First-principles data

CsMn2PuBr8 (space group R-3) | DFT-HSE06 | calculated band gap: 3.13 eV
Tm10Zr4O23 (space group No. 38) | r2SCAN0 (remark: 4f levels left out) | calculated band gap: 6.37 eV
wolframite-type MgMoO4 | DFT-HSE06 | calculated band gap: 3.93 eV; vs experiment: MgMoO4 (C2/m): band gap = 4.97 eV (single crystal, optical absorption edge)
Ir3Co (space group No. 44), spins up-up-down | DFT (LDA) | calculated band gap: 0.00 eV
Sr2FeSbO6 (space group P-1) | DFT-HSE06 | calculated band gap: 3.48 eV
YSbAs2 (space group No. 6) | DFT-HSE06 | calculated band gap: 0.00 eV
Cu2CdSnS2Se2 (space group No. 1), P1 order with 67% unlike pairs | DFT-HSE06 | calculated band gap: 0.88 eV
C10H16N2S4 (space group No. 2) | DFT-HSE06 | calculated band gap: 4.02 eV
ordered Mg0.25Cd0.25Hg0.5Se (space group No. 156) | vdW-DF3-opt1 | calculated band gap: 0.00 eV
Pb2SnS3 (space group No. 38), -1.5% uniaxial strain along [001] | r2SCAN+rVV10 | calculated band gap: 0.98 eV
Rb2TlGaSn4 (space group No. 9) | DFT-HSE06 | calculated band gap: 0.48 eV
FePdTeO6 (space group P42nm) | r2SCAN+U | calculated band gap: 0.19 eV